{"compound": "Bi(HSeO₃)(SeO₃)", "space_group": "Cmc2₁, orthorhombic", "method": "r2SCAN+rVV10 and r2SCAN", "hole Frohlich coupling": 5.41, "hole polaron binding [meV]": 255, "mean longitudinal polar phonon [meV]": 44}
{"compound": "SrCaSi(1 0 0) surface", "space_group": "Pnma, orthorhombic", "system": "top layer Sr, then Ca", "method": "r²SCAN", "outer atoms move out from slab middle (Sr) [Å]": -0.28}
{"compound": "a-Se₃₄.₅Te₃₄.₅Si₁₆Sb₁₅", "method": "r2SCAN+D3", "remark": "a learned potential made the glass", "calculated gap without tail states [eV]": 1.43}
{"compound": "Li₂LaAlH₈", "space_group": "P1̄, triclinic", "method": "r²SCAN", "electron density of states mass [m_e]": 1.1, "effective density of conduction states at 300 K [per cm³]": 2.7e+19, "distance to the next conduction band [eV]": 0.82, "hole mass [m_e]": 0.82, "hole density of states mass [m_e]": 0.91, "effective density of valence states at 300 K [per cm³]": 2.2e+19}
{"compound": "IrPtZn₆", "space_group": "Fmmm, orthorhombic", "method": "r²SCAN", "calculated band gap [eV]": 0.00}
{"compound": "Tl2Cu3RuF12", "space_group": "C2/m", "method": "r2SCAN shifted to the HSE06 gap", "calculated onset above band gap [eV]": 0.09, "onset of direct absorption at 10 per μm [eV]": 3.66, "direct absorption at 589 nm [per μm]": 0.00, "efficiency of an ideal solar cell 0.5 μm thick by direct absorption [%]": 8.1}
{"compound": "beta-PtO₂", "method": "r²SCAN", "bulk modulus [GPa]": 237, "expt.": "PtO2 (Pa-3): bulk modulus 314 GPa"}
{"compound": "InGaN₂", "space_group": "Pna2₁, orthorhombic", "method": "Meep, on r2SCAN with the gap of HSE06", "wire-grid extinction ratio at 193 nm [dB]": 37.1, "wire-grid transmittance at 193 nm [%]": 24}
{"compound": "BaAu₂Si", "space_group": "I4̄2d, tetragonal", "method": "r²SCAN", "interband ε2 (3 eV)": 6.7, "interband ε2 (5 eV)": 5.3}
{"compound": "HfTiS6", "space_group": "Pm", "method": "r2SCAN+rVV10", "mean Bader charge (Hf) [e]": 2.17, "mean Bader charge (Ti) [e]": 1.80, "mean Bader charge (S) [e]": -0.66}
{"compound": "Ag₂Sc₂HfS₆", "space_group": "P3̄1m, trigonal", "method": "r2SCAN with spin–orbit coupling", "remark": "The undoped crystal's own electrons and holes change the coefficient by 10 μV/K or more up to 10¹⁸ per cm³ at 900 K, and the second set's often at heavier doping and lower temperature too. Those values hang on the gap, and on giving electrons and holes the same relaxation time. r2SCAN usually makes a gap too narrow. HSE06 gives these bands a gap of 1.82 eV", "undoped conductivity over relaxation time (600 K) [×10¹⁸ per Ω m s]": 9.6e-05, "undoped conductivity over relaxation time (900 K) [×10¹⁸ per Ω m s]": 0.0097}
{"compound": "tetragonal AgGaS₂", "system": "r2SCAN-optimized structure", "method": "HSE06 with spin-orbit coupling", "calculated band gap [eV]": 2.24, "expt.": "band gap 2.73 eV (direct)"}
{"compound": "monoclinic HfO₂", "system": "Sc substituting for Hf neighboring an interstitial F atom", "method": "PBE0", "remark": "Sc_Hf–F_i(0) can rearrange into a lower defect; the host may rearrange around Sc_Hf–F_i(0); the host may rearrange around Sc_Hf–F_i(-1); Sc_Hf–F_i can rearrange into a lower defect", "transition level above valence band (0/-1) [eV]": 1.64}
{"compound": "TaFeIrAl", "space_group": "F4̄3m, cubic", "method": "LDA", "lowest optical phonon at the zone centre (negative if imaginary) [cm⁻¹]": 170.5}
{"compound": "Ca5Rh2Sb", "space_group": "I4/mcm", "method": "r²SCAN", "electrons per atom (filled shells, Rh 4d)": 9.0, "band centre from the Fermi level (filled shells, Rh 4d) [eV]": -1.78, "electrons per atom (filled shells, Sb 5s)": 1.8, "band centre from the Fermi level (filled shells, Sb 5s) [eV]": -9.42, "electrons per atom (filled shells, Sb 5p)": 4.8, "band centre from the Fermi level (filled shells, Sb 5p) [eV]": -2.55}
{"compound": "BaMgZrSe₄", "space_group": "P4/nbm, tetragonal", "method": "PET-OMAD-S+D3(BJ) (machine-learned potential)", "lowest optical phonon at the zone centre (negative if imaginary) [cm⁻¹]": 27.96}
{"compound": "Cu₃Mo₂O₉", "space_group": "Pnma, orthorhombic", "method": "harmonic phonons (r2SCAN+U, with PBEsol+U's Born charges)", "lowest optical phonon at Γ (negative if imaginary) by r2SCAN+U [cm⁻¹]": 23, "highest phonon at Γ without the LO shift by r2SCAN+U [cm⁻¹]": 1008, "lowest phonon among the waves that double the cell (negative if imaginary) by r2SCAN+U [cm⁻¹]": 22, "most imaginary phonon (negative, or 0 if there is none) by r2SCAN+U [cm⁻¹]": 0, "top of the phonon spectrum by r2SCAN+U [cm⁻¹]": 1009, "mean phonon frequency by r2SCAN+U [cm⁻¹]": 365}
{"compound": "ZrSnO₄", "space_group": "I4̄m2, tetragonal", "system": "biaxially strained by +2.4% in the (001) plane, cell otherwise fixed", "method": "B3PW91", "calculated band gap [eV]": 4.78}
{"compound": "LuNi₄Au", "space_group": "F4̄3m, cubic", "method": "r²SCAN", "remark": "metallic, and in good metals electrons carry most of the heat", "bulk over shear modulus": 2.16, "longitudinal sound speed [km/s]": 4.70, "transverse sound speed [km/s]": 2.51, "mean sound speed [km/s]": 2.81, "Debye temperature [K]": 352, "minimum lattice thermal conductivity [W/(m K)]": 0.96}
{"compound": "HgCdS₂", "space_group": "Pna2₁, orthorhombic", "system": "Co substituting for Cd", "method": "r2SCAN+rVV10 with HSE06 band edges", "unpaired electrons (charge +1)": 4, "unpaired electrons (charge 0)": 3}
{"compound": "CaGe₃Te₄", "space_group": "Pm, monoclinic", "method": "revTPSS", "mean electron mass [m_e]": 0.21}
{"compound": "ScRhSi", "space_group": "Pnma, orthorhombic", "method": "r²SCAN", "phonon energy below which half of the resistivity at 77 K lies [meV]": 17}
{"compound": "Tl₂MnF₄", "space_group": "I4/mmm, tetragonal", "method": "r2SCAN+U", "electrons per atom (filled shells, F 2p)": 5.7, "band centre from the valence band top (filled shells, F 2p) [eV]": -4.12}
{"compound": "Th₂O(PO₄)₂", "space_group": "Cmce, orthorhombic", "system": "interstitial H atom", "method": "HSE", "transition level above valence band (+1/-1) [eV]": 4.62, "transition level below conduction band (+1/-1) [eV]": 2.33}
{"compound": "SO₃", "space_group": "P2₁/c, monoclinic", "method": "r2SCAN+rVV10", "distance to the next valence band [eV]": 0.06}
{"compound": "Ba₃WO₆", "space_group": "Fm3̄m, cubic", "method": "HSE", "electronic permittivity": 3.97, "refractive index": 1.99, "birefringence": 0.000, "reflectance below the gap": 0.110, "electronic polarisability [Å³ per formula unit]": 20.6}
{"compound": "Sc3Ru2Si3", "space_group": "Cmcm", "method": "r²SCAN", "permittivity at 633 nm (ε1)": 4.8, "permittivity at 633 nm (ε2)": 15}
{"compound": "ZrS", "space_group": "I4₁md, tetragonal", "method": "GGA-PBEsol", "lowest optical phonon at the zone centre (negative if imaginary) [cm⁻¹]": 165.6}
{"compound": "Sc₂NiSi₃", "space_group": "P2₁/m, monoclinic", "method": "r²SCAN", "shear modulus [GPa]": 64, "Young's modulus [GPa]": 164}
{"compound": "Nb₄NiInC₂", "space_group": "P6̄m2, hexagonal", "method": "r²SCAN", "absorption of a small sphere in water (400 to 700 nm) [μm²/μm³]": 11, "absorption of a small sphere in water (700 to 1350 nm) [μm²/μm³]": 3.9}
{"compound": "C₂H₅KN₃O₃PS₂", "space_group": "P1̄, triclinic", "method": "r2SCAN+rVV10", "mean electron mass [m_e]": 6.40}
{"compound": "Mg₄TeSe₂S", "space_group": "P4̄m2, tetragonal", "system": "As substituting for Se", "method": "r2SCAN+rVV10, against HSE06's band edges", "defect's acceptor level, above the valence-band top [eV]": 1.08, "defect's deepest level, from the nearer band edge [eV]": 1.08, "peak of the defect's emission [eV]": 1.29, "defect's classical barrier to capture [eV]": 0.84}